Calculated properties

tetragonal Ir4Ga3Al (#123) by PBEsol => compression modulus 244 GPa
rhombohedral MgPb3S2Se2 (#160) by PET-MAD-S 1.6 (machine-learned potential) => compression modulus 56 GPa
Pb3SnCd2Se6 (P-3m1) by MACE-MPA-0 (machine-learned potential) => compression modulus 48 GPa
monoclinic YPO4 (#14) by r2SCAN => compression modulus 136 GPa; vs measured: YPO4 (zircon, I41/amd): bulk modulus = 149 GPa (300 K, synchrotron powder XRD)
triclinic Zr2MoO6 (#2) by r2SCAN+U => compression modulus 229 GPa
Sr3InN3 (P63/m) by r2SCAN => compression modulus 68 GPa
orthorhombic Fe3Ni3C (#57) by PBEsol => compression modulus 212 GPa
B8 MgTe by r2SCAN => compression modulus 50 GPa
tetragonal AgIn2SbTe2 (#119) by r2SCAN => compression modulus 42 GPa
monoclinic Ag2HgSnSe3S (#8) by r2SCAN+rVV10 => compression modulus 41 GPa
orthorhombic YRu2SiC (#63) by r2SCAN => compression modulus 195 GPa
monoclinic NdYI3 (#12) by r2SCAN+rVV10 => compression modulus 20 GPa
trigonal NbMo3Se2Te6 (#156) by rVV10 => compression modulus 41 GPa
Co2Cr3O12 (P21/c) by r2SCAN => compression modulus 51 GPa
tetragonal MnTiGeO6 (#102) by r2SCAN+U => compression modulus 241 GPa
hexagonal La3IrPd2Sn3 (#189) by r2SCAN => compression modulus 96 GPa
Zn2Al3GaTe8 (C2) by PET-OMAD-S (machine-learned potential) => compression modulus 33 GPa
rhombohedral HfTa2Co9 (#166) by r2SCAN => compression modulus 226 GPa
TaVSe5 (P-1) by PET-MAD-S 1.6 (machine-learned potential) => compression modulus 50 GPa
tetragonal LaCr2Th2N6 (#139) by PBEsol => compression modulus 205 GPa
orthorhombic BaNi2Al5 (#71) by r2SCAN => compression modulus 74 GPa
tetragonal ZrSnSb (#129) by r2SCAN => compression modulus 93 GPa
cubic ZnMn2Te4 (#227) by r2SCAN+rVV10 => compression modulus 54 GPa
rhombohedral Ni3In2Sn3 (#166) by HSE06 => compression modulus 81 GPa